Computed values

Compound & Space group & System & experimental value & Functional & Remark & Result \\
\hline
tetragonal La$_{2}$Cu$_{3}$InAl$_{4}$ & P-4m2 & - & - & r2SCAN & - & C$_{abs}$/V of a small sphere in water (400–700 nm) 15 μm²/μm³; C$_{abs}$/V of a small sphere in water (700–1350 nm) 7.0 μm²/μm³ \\
amorphous SbPTe (atomic ratio Sb:P:Te = 34:14:52) & - & - & - & r2SCAN+rVV10 & a learned potential made the glass & mass per unit volume 5.56 g/cm³ \\
Mg5Ga2 & Ibam & - & volume = 20.68 Å³/atom (diffraction) & r2SCAN & - & V/N 20.1 A^3/atom \\
monoclinic Co$_{4}$PtNi$_{3}$ & C2/m & -2.25% biaxial strain in the (100) plane & - & PBEsol & - & a-axis lattice constant 17.07 angstrom; b-axis lattice constant 2.480 angstrom; cell parameter along the c axis 4.207 angstrom; theoretical density 11.68 g/cm³; mean NN distance 2.424 angstrom; minimum first-shell coordination distance d$_{min}$ of Pt 2.442 angstrom \\
monoclinic MgCrSi$_{2}$O$_{6}$ & C2/c & - & - & r2SCAN+U & - & average spin moment per Cr atom including induced moments 4 μ_B \\
orthorhombic Ba$_{2}$SnS$_{4}$ & Pna2$_{1}$ & - & - & r2SCAN+rVV10 & - & closest Sn–S contact distance 2.36 angstrom; closest Ba–S contact distance 3.08 angstrom \\
SnGeSi3 & R3m & - & - & PBEsol & - & elastic Debye temperature θ$_{D}$ 376.9 K \\
tetragonal AcSi$_{2}$ & I4$_{1}$/amd & - & - & r2SCAN+rVV10 & - & bulk modulus K 77 GPa \\
rhombohedral RbLiTlBi & R3m & - & - & r2SCAN+rVV10 & - & energy above hull (E$_{hull}$) 27 meV per atom; cohesion energy 2.25 eV per atom; theoretical density 6.08 g/cm³; formation energy with SOC -0.412 eV per atom \\
cubic Al$_{4}$N$_{3}$P & P-43m & +1.5% biaxial strain in the (001) plane & - & LDA & - & V/N 12.5 A^3/atom \\
orthorhombic SrPdIn$_{2}$ & Cmcm & neutral missing strontium atom (VSr), Sr-rich & - & r2SCAN & - & ΔE$_{f}$ 2.43 eV \\
orthorhombic KRbMg$_{2}$Ag$_{2}$Te$_{4}$ & C222 & - & - & r2SCAN & - & highest zone-center phonon frequency of the computed cell 252.2 cm^-1; energy of mixing ΔE$_{mix}$ (reference states: RbMgAgTe$_{2}$ and KMgAgTe$_{2}$, both in space group I-4m2) 0.801 meV per atom \\
tetragonal K$_{2}$BaGeO$_{4}$ & I-4 & - & - & r2SCAN & - & electron effective mass in the ab plane 0.46 m₀; electron effective mass along [001] 0.43 m₀ \\
ML SnSe$_{2}$ supported on Ir(111) & - & - & - & r2SCAN+rVV10 with HSE06 band edges & the sheet didn't stay whole; this method failed a lab check: a barrier's change between two contacts, against spectra & n-type SBH 0.465 eV; p-type SBH 0.970 eV \\
cubic Ti$_{3}$CrC$_{4}$ & Pm-3m & - & - & r2SCAN & - & formation energy per atom -0.66 eV per atom \\
tetragonal Hf$_{3}$Ge$_{2}$ (210) & P4/mbm & - & - & r2SCAN & - & surface energy σ 2.12 J/m2 \\
cubic Ti$_{6}$PdSn & Pm-3 & - & - & r2SCAN & - & total spin magnetic moment with spin-orbit coupling 0.59 μB per formula unit \\
hexagonal Hf$_{6}$GaAs$_{2}$ & P-62m & - & - & r2SCAN & - & occupation n_5d per Hf atom 3.1; hafnium 5d band centre (filled states only, Fermi level at zero) -2.07 eV; occupation n_4s per Ga atom 1.0; gallium 4s band centre (filled states only, Fermi level at zero) -7.31 eV; occupation n_4p per Ga atom 2.5; gallium 4p band centre (filled states only, Fermi level at zero) -2.70 eV \\
tetragonal SrCuTeF & P4/nmm & terbium atom occupying a strontium lattice site (TbSr), in the growth that favours it most & - & r2SCAN with HSE06 band edges & - & energy of defect formation with the Fermi level at the gap centre 2.18 eV \\
2H-WTe2 & P63/mmc & at 4 GPa & - & LAK & doubtful & hole effective mass m$_{h}$* harmonically averaged over directions 0.410 m₀ \\
huntite-type PrGa$_{3}$(BO$_{3}$)$_{4}$ & - & - & - & r2SCAN shifted to the HSE06 gap & 4f levels left out & photon energy at which the direct absorption coefficient reaches 1 μm⁻¹ 6.97 eV; calculated E$_{onset}$ − E$_{g}$ 0.37 eV; photon energy at which the direct absorption coefficient reaches 10 μm⁻¹ 7.67 eV; optical absorption coefficient for vertical transitions at a wavelength of 589 nm 0.00 per μm; maximum theoretical PV efficiency for a 0.5-micrometer-thick absorber (direct absorption only) 0.0 % \\
monoclinic C$_{13}$H$_{15}$NO$_{4}$S & P2$_{1}$ & - & - & r2SCAN + spin-orbit coupling & - & r2SCAN gap with SOC 3.64 eV \\
hexagonal NiCu$_{15}$ & P-6m2 & - & - & r2SCAN & - & V/N 11.4 A^3/atom \\
orthorhombic BaGa$_{2}$B$_{2}$O$_{7}$ & Cmcm & - & - & r2SCAN & - & one-dimensional rms displacement of Ba atoms at 298 K 0.092 angstrom; one-dimensional rms displacement of Ga atoms at 298 K 0.079 angstrom; one-dimensional rms displacement of B atoms at 298 K 0.087 angstrom; one-dimensional rms displacement of O atoms at 298 K 0.100 angstrom \\
Sc2ZrSnC & P4/mmm & - & - & r2SCAN & - & dip position in the reflection spectrum 560 nm; reflectivity at the dip 42 % \\
HfNbCSn & - & (10-10) thin film, about 8 Å thick & - & HSE06 & - & electron work function 3.81 eV \\
tetragonal Hf$_{2}$TiInN & P4/mmm & - & - & r2SCAN & - & electronic density of states N(E$_{F}$) with SO coupling 0.32 per eV per atom \\
tetragonal UPdSb$_{2}$ & P4/nmm & - & - & r2SCAN & - & V/N 23.7 A^3/atom \\
orthorhombic CrS$_{2}$ & Fmm2 & - & - & r2SCAN+D3(BJ) & - & V/N 16.3 A^3/atom \\
orthorhombic Ni$_{4}$GaP & Pmc2$_{1}$ & - & - & r2SCAN & - & formation energy per atom -0.41 eV per atom \\
L12 PtPd$_{3}$ & Pm-3m & -3% biaxial strain in the (001) plane & - & EAM (force field) & - & lowest zone-center optical phonon frequency (negative if imaginary) 103.8 cm^-1 \\
rhombohedral Hf$_{2}$MnCo$_{3}$ & R-3m & - & - & r2SCAN & - & calculated bandgap energy 0.00 eV \\